Computed values

Calculations on interstitial Y in Y2MgSe4 (space group Fd-3m) (in the growth that favours it most) with r²SCAN+rVV10 with HSE06 band edges (remark: further charges may be stable) yield a formation energy with Fermi level in mid gap of -0.96 eV.
With r²SCAN, we obtain for the (211) surface of Pd2HgPb (space group Fm-3m) a work function of 4.35 eV.
Calculations on Hf3Zr2Si4 (space group P2_1/c) with r²SCAN yield a field gradient Vzz (Zr) of -3.38 ×10²¹ V/m², a field gradient's asymmetry (Zr) of 0.69, a quadrupole coupling size (Zr) of 14.4 MHz and a highest NQR line (Zr) of 4.01 MHz.
With r²SCAN, we obtain for FeNi (space group P63/mmc) an absorption of a small sphere in water (400 to 700 nm) of 14 μm²/μm³ and an absorption of a small sphere in water (700 to 1350 nm) of 4.6 μm²/μm³.
Calculations on a (210)-oriented surface of ScNiCuGa (space group F-43m) (nonmagnetic calculation) with r²SCAN yield a work function of 4.10 eV.
With r²SCAN, we obtain for a (0001)-oriented surface of ScSbTe3 (space group R3m) (remark: may be polar) a surface energy of 0.12 J/m2.
With r²SCAN, we obtain for TaNO (space group C2/m) (-2.4% biaxial strain in the (001) plane) a volume of 13.0 Å³/atom. When unstrained TaNO (C2/m) is measured, the volume is 13.51 Å³/atom (diffraction).
With DD-RSH-CAM, we obtain for a Cu-for-Ti substitution (Cu(Ti)) in Pb2ZrTiO6 (space group R3m) a transition level above valence band (+1/-2) of 0.62 eV, a transition level below conduction band (+1/-2) of 3.74 eV, a transition level above valence band (-2/-3) of 3.92 eV and a transition level below conduction band (-2/-3) of 0.44 eV.
Calculations on ZnMn2Se4 (space group Fd-3m) with r²SCAN yield a colour CIELAB (L*) of 54 and a colour CIELAB (C*) of 8.
Calculations on Cu8Au2Ga (space group P-1) with r²SCAN yield an electrons per atom (filled shells, Cu 3d) of 9.8, a band centre from the Fermi level (filled shells, Cu 3d) of -2.93 eV, an electrons per atom (filled shells, Au 5d) of 9.7, a band centre from the Fermi level (filled shells, Au 5d) of -5.29 eV, an electrons per atom (filled shells, Ga 4s) of 1.4 and a band centre from the Fermi level (filled shells, Ga 4s) of -7.19 eV.
Calculations on LaMgPdGa2 (space group Imm2) with r²SCAN yield an elastic constant (C11) of 122 GPa, an elastic constant (C12) of 36.4 GPa, an elastic constant (C13) of 61.9 GPa, an elastic constant (C22) of 138 GPa, an elastic constant (C23) of 66.3 GPa and an elastic constant (C33) of 118 GPa.
Calculations on BaSnTeO6 (space group P-31c) with HSE06 yield a calculated band gap of 4.62 eV.